First-principles data

In experiments on Li2ZrO3 (C2/c), the smallest direct gap is 5.5 eV (powder, UV-vis diffuse reflectance). According to hybrid DFT (HSE06), monoclinic Li2ZrO3 [C2/c] has a calculated smallest valence-to-conduction band separation at the same k-point of 5.52 eV.
At the hybrid DFT (HSE06) level, monoclinic Cs2KP7 [Cm, No. 8] shows a calculated smallest valence-to-conduction band separation at the same k-point of 2.84 eV.
At the hybrid DFT (HSE06) level, cubic Cs2LiAlCl6 [Fm-3m, No. 225] shows a calculated smallest valence-to-conduction band separation at the same k-point of 5.39 eV.
According to DFT-PBE, rhombohedral SrHgO2 [R-3m, No. 166] has a calculated smallest valence-to-conduction band separation at the same k-point of 3.01 eV.